DFT results

We ran HSE06 hybrid DFT on KLaTiO4 [P4/nmm] (+1.6% (001) biaxial strain) and found that its calculated minimum direct band gap is 4.191 eV. As measured, unstrained KLaTiO4 (P4/nmm) has a band gap of 4.09 eV (powder).
When rhombohedral perovskite KNbO3 ((0001) plane strained biaxially by -2.25%, remaining dimensions unchanged) is calculated with RPBE, the calculated minimum direct band gap is 3.450 eV.
When AlBAs2 [R3m] is calculated with DFT (PBEsol), the calculated minimum direct band gap is 0.539 eV.
We ran DFT (PBEsol) on SrAl2SnO6 [R3] and found that its calculated minimum direct band gap is 2.114 eV.
When calcite LuBO3 [R-3c] is calculated with HSE06@PBE, the calculated minimum direct band gap is 7.490 eV.
We ran r2SCAN meta-GGA on rutile SnO2 [P42/mnm] (-1.6% (001) biaxial strain) and found that its calculated minimum direct band gap is 1.887 eV. In the lab, unstrained SnO2 (rutile, P42/mnm) shows a band gap of 3.8 eV (powder, UV-vis-NIR diffuse reflectance).
When the (101) surface of La2O2Te [I4/mmm] (11.8 Å film) is calculated with HSE06 hybrid DFT, the calculated minimum direct band gap is 2.064 eV.
We ran GW (G0W0@PBE) on marcasite-type FeSe2 [Pnnm] (+2.4% biaxial strain in the (100) plane) and found that its calculated minimum direct band gap is 0.666 eV.
We ran r2SCAN meta-GGA on HfSi2O6 [C2] and found that its calculated minimum direct band gap is 6.005 eV.
We ran DFT (PBEsol) on Cs2RbBiCl6 [Fm-3m] and found that its calculated minimum direct band gap is 3.904 eV.
When AlBP2 [P-4m2] (-2.25% biaxial strain in the (110) plane) is calculated with PBE0@PBE, the calculated minimum direct band gap is 1.822 eV.
We ran GW (G0W0@PBE) on zinc-blende ZnS [F-43m] (at 2.5 GPa) and found that its calculated minimum direct band gap is 3.530 eV. In experiments on ZnS (sphalerite, F-43m), the band gap is 3.8 eV (p-type).
When RbLuS2 [R-3m] is calculated with DFT (PBEsol), the calculated minimum direct band gap is 2.915 eV.
When zinc-blende BP [F-43m] (at 3 GPa) is calculated with DFT (PBE), the calculated minimum direct band gap is 3.421 eV. When BP (F-43m) is measured, the smallest direct gap is 4.25 eV (film, photo- and electroreflectance).
We ran HSE06@PBE on rock-salt CsBr [Fm-3m] and found that its calculated minimum direct band gap is 5.557 eV. As measured, CsBr (Pm-3m) has a band gap of 7.3 eV.
We ran HSE06@PBE on ordered W0.75Mo0.25Te2 [Pmm2] (-1.5% (010) biaxial strain) and found that its calculated minimum direct band gap is 1.231 eV.